Simulation summary

formula	space group	system	functional	remark	calculated band-gap energy [eV]	experiment
Zn$_{3}$PdRh$_{2}$	P4/mmm, No. 123	+1% biaxial strain in the (100) plane, other dimensions held	PBEsol+DMFT	-	0.00	-
CoGdH$_{3}$	Cmcm, No. 63	-	hybrid DFT (HSE06)	-	0.33	-
Co$_{7}$Sb$_{2}$O$_{12}$	C2, No. 5	-	hybrid DFT (HSE06)	-	2.14	-
Sr2YMoO6	C2/m	-	hybrid DFT (HSE06)	-	1.50	-
Pt$_{3}$TeS$_{5}$	Cm, No. 8	-3% uniaxial strain along [010]	HSE06+D3(BJ)	doubtful: the gap is so narrow that the bands may be crossed or inverted	0.08	-
K$_{2}$NaV$_{5}$O$_{14}$·5H$_{2}$O	P$\bar{1}$, No. 2	-	hybrid DFT (HSE06)	-	3.74	-
Al$_{2}$In$_{3}$N$_{4}$As	R3m, No. 160	-3% biaxial strain in the (10-10) plane, other dimensions held	hybrid DFT (HSE06)	-	0.00	-
CH3PbNO	Pnma	-	r2SCANh+SOC	-	4.57	-
CdCu$_{2}$I$_{3}$Br	Cm, No. 8	-	hybrid DFT (HSE06)	-	2.39	-
Mn$_{2}$CsP$_{2}$	I4/mmm, No. 139	-	DFT (r2SCAN)	-	0.00	-
Co4P4SeS3	R3	-1.2% biaxial strain in the (10-10) plane	DFT (r2SCAN)	-	1.27	-
NaNb13O33	C2/m	-	hybrid DFT (HSE06)	-	3.19	-
CrAlY$_{2}$O$_{6}$	P2$_{1}$/c, No. 14	-	hybrid DFT (HSE06)	-	5.11	-
MoSnCa$_{2}$O$_{6}$	P2$_{1}$/c, No. 14	-	hybrid DFT (HSE06)	-	1.73	-
LaSeF	Pnma	-	hybrid DFT (HSE06)	-	4.00	LaSeF (P4/nmm): band gap = 2.3 eV (powder, diffuse reflectance)
AlGa$_{2}$P$_{2}$As	P$\bar{3}$m1, No. 164	at 6 GPa	optB88-vdW	-	0.00	-
Cd$_{3}$Ni$_{2}$	P$\bar{3}$m1, No. 164	on the lattice of Pd2Cd3	hybrid DFT (HSE06)	-	0.00	-
YBi2O4Br	P4/mmm	-	GW (G0W0 from r2SCAN)	-	2.73	-
Al4N2PAs	P3m1	(11-20) surface, 3.5 Å film	hybrid DFT (HSE06)	-	3.43	-
IrIn$_{3}$O$_{6}$	R$\bar{3}$, No. 148	-	GW (G0W0 from r2SCAN)	-	0.92	-
BiY$_{2}$SbSe$_{6}$	Pm, No. 6	-	hybrid DFT (HSE06)	-	1.19	-
SbP$_{2}$O$_{6}$F	C2/c, No. 15	-	hybrid DFT (HSE06)	-	5.34	-
Mg3Hg2O5	C2/m	-	DFT (r2SCAN)	-	0.19	-
NiSi2P3	Cm	-	DFT (r2SCAN)	-	0.00	-